{"formula": "Sr2TeI2", "sg": "P-3m1, trigonal", "case": "chlorine atom occupying a tellurium lattice site (Cl_Te), 1 out of 7", "xc": "r2SCAN+D3(BJ)", "computed largest energy gap near the Fermi level [eV]": 3.208, "computed energy of the lowest unoccupied state relative to the highest occupied state [eV]": 0.000}
{"formula": "cubic perovskite caesium lead chloride", "xc": "r2SCAN+rVV10", "Cs-site Vzz [×10²¹ V/m²]": 0.00, "Pb-site Vzz [×10²¹ V/m²]": 0.00, "Cl-site Vzz [×10²¹ V/m²]": 7.70, "(Vxx − Vyy)/Vzz at the Cl site": 0.00, "magnitude of CQ(Cl) [MHz]": 15.2, "highest nuclear quadrupole resonance frequency of chlorine [MHz]": 7.60}
{"formula": "CuAu-I AlGaAs2", "case": "silicon atom occupying a gallium lattice site (Si_Ga), Δμ at the growth limit of lowest defect ΔHf", "xc": "r2SCAN with HSE06 band edges", "energy of formation for net charge +1 with the electron chemical potential at the VBM [eV]": -0.53, "energy of formation for net charge 0 with the electron chemical potential at the VBM [eV]": 1.30, "energy of formation for net charge -1 with the electron chemical potential at the VBM [eV]": 3.27}
{"formula": "CoNb", "sg": "Cmcm, orthorhombic", "xc": "DFT-r2SCAN", "logarithmic volume derivative of the magnetic moment": 3.94, "bulk modulus under hydrostatic loading [GPa]": 190}
{"formula": "nowackiite (Zn3Cu6As4S12)", "xc": "DFT-r2SCAN", "remark": "signs depend on the cell's orientation", "piezoelectric strain tensor component d11 [pC/N]": -0.2, "piezoelectric strain tensor component d14 [pC/N]": 0.3, "piezoelectric strain tensor component d15 [pC/N]": -1.4, "piezoelectric strain tensor component d22 [pC/N]": -0.7, "piezoelectric strain tensor component d31 [pC/N]": -0.9, "piezoelectric strain tensor component d33 [pC/N]": 0.6}
{"formula": "podlesnoite (BaCa2C2O6F2)", "xc": "DFT-r2SCAN", "effective mass of electrons [m_0]": 1.80}
{"formula": "amorphous Ge14Sb9Te77", "xc": "r2SCAN+rVV10", "remark": "a learned potential made the glass", "density [g/cc]": 5.610, "Young's modulus E [GPa]": 19.215, "mean coordination": 2.571, "average nearest-neighbor bond length [Å]": 2.780, "formation energy relative to the pure elements [eV per atom]": 0.069}
{"formula": "Ag12Hg6Ge5RuS24", "sg": "P1, triclinic", "xc": "r2SCANh", "magnetic moment per atom [μB per atom]": 0.00}
{"formula": "Pb3P4", "sg": "P-43m, cubic", "xc": "DFT (LDA)", "Poisson's ratio from the Hill-averaged bulk and shear moduli": 0.237, "longitudinal wave velocity of the polycrystalline aggregate [km s⁻¹]": 3.111, "polycrystalline shear wave velocity [km s⁻¹]": 1.825, "Debye temperature from elastic wave velocities [K]": 206.6}
{"formula": "CuRuTeO6", "sg": "C2/c", "xc": "DFT-r2SCAN", "μ_0M_s [T]": 0.35, "spin polarization at the Fermi level [%]": -100}
{"formula": "rock-salt lead monoselenide", "sg": "Fm-3m, cubic", "case": "platinum atom occupying a lead lattice site (Pt_Pb), 6.25% Pt substitution", "xc": "r2SCAN+rVV10", "unit-cell parameter a [Å]": 6.091, "average distance from the dopant site to its 6 nearest neighbors [Å]": 2.733, "ΔV/V (per-atom volumes) [%]": -2.414}
{"formula": "GaMg6O8", "sg": "Fm-3m, cubic", "xc": "DFT-r2SCAN", "nearest-neighbour Ga–O distance [Å]": 1.97, "nearest-neighbour Mg–O distance [Å]": 2.10}
{"formula": "auric selenide", "sg": "C2/c, monoclinic", "lab value": "Au2Se3 (amorphous): density = 4.65 g/cm³", "xc": "r2SCAN+rVV10", "hull distance [meV/atom]": 91, "cohesive energy [eV per atom]": 3.13, "density [g/cc]": 8.53, "formation enthalpy with spin-orbit coupling [eV per atom]": 0.011}
{"formula": "Al4Au4Mg5", "sg": "I4/m, tetragonal", "xc": "DFT-r2SCAN", "remark": "metallic, and in good metals electrons carry most of the heat", "bulk/shear modulus ratio": 2.66, "longitudinal acoustic velocity [km s⁻¹]": 4.22, "transverse sound velocity [km s⁻¹]": 2.11, "mean sound speed [km s⁻¹]": 2.37, "ΘD [K]": 267, "lower limit of lattice thermal conductivity [W/m-K]": 0.67}
{"formula": "Ti2ZrN4", "sg": "P4122, tetragonal", "xc": "DFT-r2SCAN", "magnetic moment per atom [μB per atom]": 0.00}
{"formula": "ZrSmF7", "sg": "P21, monoclinic", "case": "temperature: 300 K", "xc": "DFT-r2SCAN", "100 × F_cubic/F_harmonic at classical thermal displacements": 19, "percent 4-phonon contribution to τ⁻¹ of heat-carrying phonons": 36, "percentage of κ_lat carried by phonon coherences": 52}
{"formula": "GaZnAgS3", "sg": "Cm, monoclinic", "xc": "DFT-r2SCAN", "position of the strongest Raman peak [cm⁻¹]": 240, "percentage of the total Raman spectral area in the strongest line": 25, "scattering efficiency of the strongest Raman-active phonon [×10⁻⁹ per cm per sr]": 590, "sum of the scattering efficiencies of all Raman lines [×10⁻⁹ per cm per sr]": 2300, "average electronic contribution to the dielectric constant": 6.04}
{"formula": "magnesium scandium sulfide", "sg": "Fd-3m, cubic", "case": "scandium self-interstitial (Sc_i)", "xc": "r2SCAN with HSE06 band edges", "remark": "further charges may be stable", "(3+/2+) triple donor level above the valence band [eV]": 1.75, "(3+/2+) triple donor level below the conduction band [eV]": 0.89, "(2+/+) double donor level above the valence band [eV]": 2.18, "(2+/+) double donor level below the conduction band [eV]": 0.45}
{"formula": "trichromium dicarbide", "sg": "Pnma, orthorhombic", "lab value": "volume = 8.98 Å³/atom (diffraction)", "xc": "DFT-r2SCAN", "V/N [Å³ per atom]": 8.9}
{"formula": "ZnPd3", "sg": "R-3m, rhombohedral", "xc": "PBEsol+DMFT", "maximum dynamically screened moment of a d shell in the paramagnetic state [μB]": 0.056, "maximum instantaneous local moment of a d shell [μB]": 0.595, "mass enhancement m*/m": 1.084}
{"formula": "Pt3Rb2S4", "sg": "Fmmm, orthorhombic", "xc": "r2SCAN+rVV10 shifted to the HSE06 gap", "computed optical absorption onset relative to Eg [eV]": 0.20, "photon energy hν at the 10 per micron onset of direct absorption [eV]": 3.05, "optical absorption coefficient for vertical transitions at a wavelength of 589 nm [per μm]": 0.00, "ideal solar cell efficiency for a 0.5 μm thick absorber with direct absorption only [%]": 10.0}
{"formula": "Na2CO3·10H2O", "sg": "Cc, monoclinic", "lab value": "density = 1.46 g/cm³ (293 K)", "xc": "r2SCAN+rVV10", "hull distance [meV/atom]": 0.0, "cohesive energy [eV per atom]": 3.82, "density [g/cc]": 1.56}
{"formula": "amorphous Al2TiO5", "xc": "r2SCAN+rVV10", "remark": "a learned potential made the glass", "Cahill-Watson-Pohl minimum thermal conductivity at T = 300 K [W/m-K]": 1.3, "Cahill-Pohl minimum thermal conductivity at high temperature [W/m-K]": 1.7, "longitudinal acoustic (LA) sound velocity vLA [km s⁻¹]": 7.43, "S-wave velocity [km s⁻¹]": 3.91}
{"formula": "SrCu3Zr4O12", "sg": "Im-3", "xc": "DFT-r2SCAN", "electron DOS effective mass [m_0]": 10, "conduction band effective density of states Nc at 300 K [per cm³]": 8.4e+20, "ΔE to next CB (same spin) [eV]": 0.00, "hole effective mass [m_0]": 3.4, "hole density-of-states effective mass [m_0]": 7.3, "effective density of states in the valence band at 300 K [per cm³]": 5e+20}
{"formula": "BiPb2KCl8", "sg": "P2/m, monoclinic", "xc": "r2SCAN+rVV10 shifted to the HSE06 gap", "long-wavelength limit of the optical refractive index n∞": 1.96, "electronic contribution to the dielectric constant": 3.85, "refractive index at 589 nm": 2.03, "birefringence Δn at long wavelengths": 0.049, "589 nm birefringence": 0.058, "constringence": 18}
{"formula": "Ti2ZrGe", "sg": "Cmcm, orthorhombic", "xc": "DFT-r2SCAN", "N(EF) [per eV per atom]": 0.69}
{"formula": "InGaAs2(100) (P-4m2) [zincblende (110)] deposited on InGaP2(112) (P-4m2) [zincblende (110)], lattice match 4", "xc": "DFT-HSE06", "remark": "not checked against measurements", "hole barrier from InGaAs2 into InGaP2 [eV]": 0.53, "electron barrier from InGaP2 into InGaAs2 [eV]": -0.68}
{"formula": "KAuO", "sg": "I4/mmm", "xc": "DFT-r2SCAN", "mean atoms-in-molecules (AIM) basin volume for K [Å^3]": 19.9, "mean atoms-in-molecules (AIM) basin volume for Au [Å^3]": 29.5, "mean atoms-in-molecules (AIM) basin volume for O [Å^3]": 14.0}
{"formula": "CuPtW", "sg": "P-6m2, hexagonal", "xc": "DFT-r2SCAN", "density [g/cc]": 17.39, "mean distance to the closest neighbouring atom [Å]": 2.535, "unit-cell parameter a [Å]": 4.292, "c [Å]": 2.650, "⟨dNN⟩ (W site, 14-fold coordination) [Å]": 2.787}
{"formula": "Ga6N2As3Sb", "sg": "Pmm2, orthorhombic", "xc": "PET-OMat-S (machine-learned potential)", "V/N [Å³ per atom]": 19.8}
{"formula": "Rh3NiTl2F12", "sg": "R-3m, rhombohedral", "xc": "r2SCAN+U", "μ_0M_s [T]": 0.041, "spin polarization at the Fermi level [%]": -100}
{"formula": "LaAgOTe", "sg": "P4/nmm", "case": "La vacancy, in the growth that favours it most", "xc": "r2SCAN with HSE06 band edges", "energy of formation for net charge 0 with the electron chemical potential at the VBM [eV]": 2.73, "energy of formation for net charge -1 with the electron chemical potential at the VBM [eV]": 2.76, "energy of formation for net charge -2 with the electron chemical potential at the VBM [eV]": 2.86, "energy of formation for net charge -3 with the electron chemical potential at the VBM [eV]": 3.09}